Computed values

| Crystal | Space group | Method | Remark | Result | observed |
|---|---|---|---|---|---|
| Co3In4Ga3 | Im-3m | r2SCAN meta-GGA | - | site magnetic moment (max.) 1.35 Bohr magnetons; μ_0M 0.00 T; unsigned degree of spin polarisation at E_F 0.00 %; E(lowest non-FM order) − E(FM) -40 meV per magnetic atom | - |
| LiRuO3 | R-3 | r2SCAN meta-GGA | - | site magnetic moment (max.) 1.44 Bohr magnetons; μ_0M 0.00 T; E(lowest non-FM order) − E(FM) -114 meV per magnetic atom | - |
| CrB-type YCo | Cmcm | r2SCAN meta-GGA | - | site magnetic moment (max.) 1.48 Bohr magnetons; μ_0M 0.00 T; unsigned degree of spin polarisation at E_F 0.00 %; E(lowest non-FM order) − E(FM) -65 meV per magnetic atom | YCo (amorphous): saturation moment per atom 0.3 μB (film, 4.2 K) |
| C14 TiZn2 | P63/mmc | revTPSS | - | site magnetic moment (max.) 0.87 Bohr magnetons; μ_0M 0.31 T; unsigned degree of spin polarisation at E_F 26 %; E(lowest non-FM order) − E(FM) 52 meV per magnetic atom | - |
| Ti3Zn2Al2 | I4/mmm | r2SCAN meta-GGA | the magnetic order is undecided | site magnetic moment (max.) 0.79 Bohr magnetons; μ_0M 0.00 T; unsigned degree of spin polarisation at E_F 0.00 %; E(lowest non-FM order) − E(FM) 0.0 meV per magnetic atom | - |
| Ho3CoI3 | P21/m | r2SCAN meta-GGA | 4f moments left out | site magnetic moment (max.) 0.50 Bohr magnetons; μ_0M 0.00 T; unsigned degree of spin polarisation at E_F 0.00 %; E(lowest non-FM order) − E(FM) -8 meV per magnetic atom | - |
| AgCo(SeO3)2 | R3 | r2SCAN+U | - | site magnetic moment (max.) 1.84 Bohr magnetons; μ_0M 0.00 T | - |
| DyCr(BO3)2 | R-3 | r2SCAN+U | 4f moments left out; the magnetic order is undecided | site magnetic moment (max.) 2.48 Bohr magnetons; μ_0M 0.34 T; E(lowest non-FM order) − E(FM) 0.0 meV per magnetic atom | - |
| Ba2FeWO6 | I4/mmm | r2SCAN+U | - | site magnetic moment (max.) 3.45 Bohr magnetons; μ_0M 0.00 T; E(lowest non-FM order) − E(FM) -9 meV per magnetic atom | Ba2FeWO6 (I4/m): ordered moment 3.49 μB (for Fe, 10 K, neutron powder diffraction) |
| MgNiTe2 | P-3m1 | r2SCAN meta-GGA | - | site magnetic moment (max.) 1.21 Bohr magnetons; μ_0M 0.00 T; E(lowest non-FM order) − E(FM) -71 meV per magnetic atom | - |
| Ag8MnIn7Te12Se3I | P1 | r2SCAN+rVV10 | - | site magnetic moment (max.) 4.29 Bohr magnetons; μ_0M 0.00 T; E(lowest non-FM order) − E(FM) -2 meV per magnetic atom | - |
| V7Fe17Ga8 | I4mm | r2SCAN meta-GGA | - | site magnetic moment (max.) 2.52 Bohr magnetons; μ_0M 0.06 T; unsigned degree of spin polarisation at E_F 6 % | - |
| Mg2Cd5FeSn4O16 | P1 | r2SCAN+U | the magnetic order is undecided | site magnetic moment (max.) 3.48 Bohr magnetons; μ_0M 0.00 T; E(lowest non-FM order) − E(FM) -2 meV per magnetic atom | - |
| Ti2FeRh2Sn2 | R3m | r2SCAN meta-GGA | - | site magnetic moment (max.) 2.15 Bohr magnetons; μ_0M 0.00 T; unsigned degree of spin polarisation at E_F 0.00 %; E(lowest non-FM order) − E(FM) -60 meV per magnetic atom | - |
| LaMnO3 | P63cm | r2SCAN+U | the magnetic order is undecided | site magnetic moment (max.) 3.32 Bohr magnetons; μ_0M 0.00 T; unsigned degree of spin polarisation at E_F 0.00 %; E(lowest non-FM order) − E(FM) 0.0 meV per magnetic atom | LaMnO3 (Pnma): ordered moment 3.7 μB (for Mn) |
| CoPtGa2O6 | Pna21 | r2SCAN+U | - | site magnetic moment (max.) 2.54 Bohr magnetons; μ_0M 0.00 T; E(lowest non-FM order) − E(FM) -2 meV per magnetic atom | - |